Computed values

Formula; Symmetry; experiment; Functional; Remark; Bulk modulus [GPa]
titanium monoarsenide (TiAs); No. 194; -; GGA-PBEsol; -; 131
Y3Ni8In; R3m; -; r²SCAN; -; 135
As1 Ge2 Ir1 Na1; No. 107; -; r²SCAN; -; 87
C5H4O2N2; No. 11; -; r2SCAN+rVV10; -; 22
LaZn3Ga; I4mm; -; r²SCAN; -; 78
N2 Ta1 Ti1; No. 123; -; r²SCAN; -; 327
LaInAl; Immm; -; r²SCAN; -; 60
Ca2 La3 O14 Sb3; No. 166; -; r²SCAN; -; 154
sodium indate (NaInO2); No. 166; -; r²SCAN; -; 105
O5 Ru2; No. 15; -; r²SCAN; -; 170
C5H10CuO6; No. 4; -; r2SCAN+rVV10; -; 26
tricalcium diarsenide (Ca3As2); No. 164; -; r2SCAN+rVV10; -; 40
CsBaAs; P4/nmm; -; GGA-PBEsol; -; 18
gamma-phosphorus(V) nitride; -; bulk modulus 116 GPa (powder, synchrotron XRD in a diamond anvil cell to 32.6 GPa); r²SCAN; -; 146
Mg4 Pd15 V1; No. 123; -; r²SCAN; -; 150
Mo3(P2O7)2; P-1; -; r2SCAN+U; -; 88
V5Al2C3; R-3m; -; r²SCAN; -; 200
B1 magnesium sulphide; -; bulk modulus 78.9 GPa; r²SCAN; -; 80
Cs2LiMnH6; P-3m1; -; PET-OMat-S (machine-learned potential); -; 17
Co4 Hf3 V1; No. 229; -; GGA-PBEsol; -; 174
C2 V2 Zr1; No. 166; -; GGA-PBEsol; -; 218
ZnInMoO4; Imma; -; r2SCAN+U; -; 162
S1 Sc2 Si1; No. 166; -; r²SCAN; -; 85
Cu1 Pt5; No. 65; -; EAM (force field); -; 275
Cs2 H4 Mg1; No. 139; -; r²SCAN; -; 17
K1 Mo3 Te3; No. 176; -; r2SCAN+rVV10; -; 36
C2 Na2 Pt1; No. 164; -; r2SCAN+rVV10; -; 58
ScNiZnAl; F-43m; -; r²SCAN; -; 120
srebrodolskite (dicalcium ferrite); -; -; HSE06+D3; -; 145
ordered ScAs0.75Sb0.25; No. 65; -; r²SCAN; -; 85
Zr3WN4; Pmm2; -; GGA-PBEsol; -; 293
Ge3 Pd2; No. 62; -; SevenNet-0 (machine-learned potential); doubtful: it relaxed to a cell whose proportions differ from the given one's by over 8%; 95